Q: What does r2SCAN meta-GGA give for MgZrIr₂ (P4/mmm)?
A: The volume per atom is 16.2 Å³ per atom.

Task: estimate the DFT-LDA result for Zr₂AgGa (P4/mmm).
Answer: volume per atom 18.0 Å³ per atom

Task: estimate the MACE-MPA-0+D3(BJ) (machine-learned potential) result for nitrogen (C222₁) (at 3 GPa).
Answer: volume per atom 17.6 Å³ per atom

Task: estimate the DFT (PBEsol) result for CsNa₂Sb (Fm3̄m).
Answer: volume per atom 31.9 Å³ per atom

Q: What does r2SCAN meta-GGA give for Y2ThNi2 (Immm)?
A: The volume per atom is 22.8 Å³ per atom.

Task: estimate the r2SCAN+rVV10 result for TcCCl7 (P-1).
Answer: volume per atom 23.5 Å³ per atom

Q: What does optB88-vdW give for PtIr₂Cu₃ (P6̄m2) (+2.25% biaxial strain in the (0001) plane)?
A: The volume per atom is 14.1 Å³ per atom.

Q: What does r2SCAN+rVV10 give for a random alloy of ZnSnAs1.5P0.5 (I-42d)?
A: The volume per atom is 24.3 Å³ per atom.

Task: estimate the MACE-MPA-0+D3(BJ) (machine-learned potential) result for In₇GaTe₃Se₅ (P3m1).
Answer: volume per atom 31.4 Å³ per atom

Task: estimate the r2SCAN meta-GGA result for Y2MgAu2 (P4/mbm).
Answer: volume per atom 23.6 Å³ per atom

Q: What does HSEsol give for Cs2NaInBi2 (Ibam)?
A: The volume per atom is 40.1 Å³ per atom.

Q: What does r2SCAN meta-GGA give for TaNb₆Pd (Pm3̄)?
A: The volume per atom is 17.9 Å³ per atom.

Q: What does r2SCAN meta-GGA give for Ag₂PbSnCl₆ (R3)?
A: The volume per atom is 28.0 Å³ per atom.

Measurements on unstrained YN (Fm-3m) find a volume of 14.65 Å³/atom (diffraction).
Q: What does PET-OMAD-S (machine-learned potential) give for rock-salt YN (Fm-3m) (-1.5% uniaxial strain along [001])?
A: The volume per atom is 14.2 Å³ per atom.

Task: estimate the PET-OMat-S (machine-learned potential) result for V₃Ni₂ (I4/mmm) (-1% uniaxial strain along [001]).
Answer: volume per atom 12.1 Å³ per atom

Q: What does r2SCAN meta-GGA give for Pd₂AuBi (Fm3̄m)?
A: The volume per atom is 18.2 Å³ per atom.

Q: What does HSE06 hybrid DFT give for K₃RbMg₄Bi₄ (I4mm)?
A: The volume per atom is 34.4 Å³ per atom.

When LaB3O6 (C2/c) is measured, the volume is 10.60 Å³/atom (diffraction).
Q: What does r2SCAN meta-GGA give for alpha-lanthanum metaborate?
A: The volume per atom is 10.6 Å³ per atom.

When unstrained Bi2S3 (Pnma) is measured, the volume is 25.36 Å³/atom (diffraction).
Task: estimate the PET-OMAD-S (machine-learned potential) result for bismuth sulfide (P31c) (-0.8% biaxial strain in the (0001) plane).
Answer: volume per atom 24.6 Å³ per atom

Q: What does r2SCAN meta-GGA give for VMo₂ (I4/mmm)?
A: The volume per atom is 14.8 Å³ per atom.

Q: What does r2SCAN meta-GGA give for Ba₂SrAl₂As₄ (C2/m)?
A: The volume per atom is 28.4 Å³ per atom.

In the lab, BaLa2In2O7 (P42/mnm) shows a volume of 15.18 Å³/atom (diffraction).
Task: estimate the r2SCAN meta-GGA result for BaLa₂In₂O₇ (P4₂/mnm).
Answer: volume per atom 15.3 Å³ per atom

Task: estimate the r2SCAN meta-GGA result for PdHg₂Zn₂ (R3̄m).
Answer: volume per atom 17.3 Å³ per atom

Task: estimate the r2SCAN meta-GGA result for GaGeSb₂ (R3̄m).
Answer: volume per atom 23.9 Å³ per atom